Calculated properties

Formula, Space group, Method, Superconducting temperature by anisotropic Eliashberg theory in r2SCAN [K], lab value
Heusler Ni2HfAl, #225, anisotropic Eliashberg theory in r2SCAN, 2.9, superconducting temperature = 0.74 K
Hf4ON, #14, anisotropic Eliashberg theory in r2SCAN, 0.5, -